Q: What does PET-OMat, anharmonic (SCPH), at 300 K, on a structure that the potential relaxed and DFT didn't give for ThRh3B in No. 221 (temperature: 300)?
A: The SCPH atomic volume at room temperature using a machine learning interatomic potential is 15.76 Å^3/atom and the S_vib (300 K, SCPH, MLIP) is 170.5 J/(mol K).

Q: What does PET-OMAD, anharmonic (SCPH), at 300 K, on a structure that the potential relaxed and DFT didn't give for TiRh6SiB3 in P-6m2 (temperature: 300)?
A: The SCPH atomic volume at room temperature using a machine learning interatomic potential is 11.71 Å^3/atom and the S_vib (300 K, SCPH, MLIP) is 283 J/(mol K).

Task: estimate the PET-MAD, anharmonic (SCPH), at 300 K (on a structure that the potential relaxed and DFT didn't) result for Cs2PoI6 in No. 225 (temperature: 300).
Answer: SCPH atomic volume at room temperature using a machine learning interatomic potential 49.31 Å^3/atom and S_vib (300 K, SCPH, MLIP) 539.1 J/(mol K)
As measured, it has a volume of 45.52 Å³/atom (diffraction).

Task: estimate the PET-OMAD, anharmonic (SCPH), at 300 K, on a structure that the potential relaxed and DFT didn't result for HgGa2O4 in No. 227 (temperature: 300).
Answer: SCPH atomic volume at room temperature using a machine learning interatomic potential 11.90 Å^3/atom and S_vib (300 K, SCPH, MLIP) 154.7 J/(mol K)

Task: estimate the PET-OMAD, anharmonic (SCPH), at 300 K (on a structure that the potential relaxed and DFT didn't) result for AgCd4P3 in No. 119 (temperature: 300).
Answer: SCPH atomic volume at room temperature using a machine learning interatomic potential 22.02 Å^3/atom and S_vib (300 K, SCPH, MLIP) 335.2 J/(mol K)

Task: estimate the PET-OMAD, anharmonic (SCPH), at 300 K, on a structure that the potential relaxed and DFT didn't result for CsKPt3Se4 in No. 42 (temperature: 300).
Answer: SCPH atomic volume at room temperature using a machine learning interatomic potential 27.93 Å^3/atom and S_vib (300 K, SCPH, MLIP) 390.6 J/(mol K)

Task: estimate the PET-MAD, anharmonic (SCPH), at 300 K, on a structure that the potential relaxed and DFT didn't result for GaAlSnSb2 in No. 62 (temperature: 300).
Answer: SCPH atomic volume at room temperature using a machine learning interatomic potential 30.60 Å^3/atom and S_vib (300 K, SCPH, MLIP) 186.5 J/(mol K)

Q: What does PET-OMat, anharmonic (SCPH), at 300 K, on a structure that the potential relaxed and DFT didn't give for LaAuSn in No. 186 (temperature: 300)?
A: The SCPH atomic volume at room temperature using a machine learning interatomic potential is 28.23 Å^3/atom and the S_vib (300 K, SCPH, MLIP) is 142.2 J/(mol K).

Q: What does PET-OMAD, anharmonic (SCPH), at 300 K (on a structure that the potential relaxed and DFT didn't) give for Na3AuTe in No. 129 (temperature: 300)?
A: The SCPH atomic volume at room temperature using a machine learning interatomic potential is 28.26 Å^3/atom and the S_vib (300 K, SCPH, MLIP) is 227.0 J/(mol K).

Task: estimate the PET-MAD, anharmonic (SCPH), at 300 K, on a structure that the potential relaxed and DFT didn't result for LiGaGeO4 in No. 82 (temperature: 300).
Answer: SCPH atomic volume at room temperature using a machine learning interatomic potential 12.73 Å^3/atom and S_vib (300 K, SCPH, MLIP) 121.8 J/(mol K)
In the lab, LiGaGeO4 (R-3) shows a volume of 12.41 Å³/atom (diffraction).

Task: estimate the PET-MAD, anharmonic (SCPH), at 300 K, on a structure that the potential relaxed and DFT didn't result for LiLaTe2 in No. 166 (temperature: 300).
Answer: SCPH atomic volume at room temperature using a machine learning interatomic potential 32.37 Å^3/atom and S_vib (300 K, SCPH, MLIP) 175.6 J/(mol K)

Q: What does PET-OMat, anharmonic (SCPH), at 300 K, on a structure that the potential relaxed and DFT didn't give for LiLaBe4C4 in P4/mmm (temperature: 300)?
A: The SCPH atomic volume at room temperature using a machine learning interatomic potential is 9.26 Å^3/atom and the S_vib (300 K, SCPH, MLIP) is 133 J/(mol K).

Task: estimate the PET-OMAD, anharmonic (SCPH), at 300 K, on a structure that the potential relaxed and DFT didn't result for ZrGe in No. 63 (temperature: 300).
Answer: SCPH atomic volume at room temperature using a machine learning interatomic potential 18.52 Å^3/atom and S_vib (300 K, SCPH, MLIP) 63.0 J/(mol K)

Q: What does PET-OMAD, anharmonic (SCPH), at 300 K, on a structure that the potential relaxed and DFT didn't give for Y2GeS in No. 141 (temperature: 300)?
A: The SCPH atomic volume at room temperature using a machine learning interatomic potential is 22.82 Å^3/atom and the S_vib (300 K, SCPH, MLIP) is 127.6 J/(mol K).